Computed values

compound; space group; case; method; Sommerfeld coefficient γ [mJ/(mol K²)]; measured
Ir4RhHf5; #123; -; PBEsol+DMFT; 21.31; -
PdCrMo2N; #123; -; PBEsol+DMFT; 26.195; -
dichromium boride (Cr2B); #140; -; PBEsol+DMFT; 7.998; Cr2B (Fddd): Sommerfeld coefficient 11.1 mJ/(mol K²) (from 2 to 10 K, from the heat capacity, on a polycrystal)
NiWP; #189; -3.6% uniaxial deformation along [0001]; PBEsol+DMFT; 5.280; -
V2HfTaN4; #25; -; PBEsol+DMFT; 14.320; -
Al3Ru2; #139; -; PBEsol+DMFT; 3.015; -
CdCo2Si; #65; -; PBEsol+DMFT; 8.932; -
IrNi5; P-62m; at 4 GPa; PBEsol+DMFT; 51.522; -
Ni3Pt4Cu; P4/mmm; +1% uniaxial strain along [001]; PBEsol+DMFT; 53.304; -
IrRuO4; #65; -; PBEsol+DMFT; 11.208; -
Co3Pt5; Pmm2; on the lattice of Co3Ni5; PBEsol+DMFT; 56.944; -
V6GeSn; Pm-3; -; PBEsol+DMFT; 46.840; -
GaMo2C MAX phase; -; [1-100], [11-20] shear strain component = +4.5%; PBEsol+DMFT; 6.196; -
AlCoRuTa; #99; -; PBEsol+DMFT; 6.564; -
Zn2V; #191; at the lattice parameters of VCu2; PBEsol+DMFT; 24.264; -
Zr3Ru2Pt; P4/mmm; -; PBEsol+DMFT; 10.332; -
Sn6AuNi5; #148; (0001) biaxial strain, ε = -0.75%; PBEsol+DMFT; 14.90; -
CoW; #194; -; PBEsol+DMFT; 5.590; -
RuTiSr2O6; #123; -; PBEsol+DMFT; 29.21; -
MoZr2B6(10-10) surface; #191; d_slab = 4.6 Å; PBEsol+DMFT; 12.159; -
Ni2NdGeSb; #129; -; PBEsol+DMFT; 5.665; -
β′-RuTa; -; (100) biaxial strain, ε = -1%; PBEsol+DMFT; 5.062; -
HfNbSe4; P-3m1; -; PBEsol+DMFT; 8.646; -
CuAgCo2; #119; -; PBEsol+DMFT; 83.84; -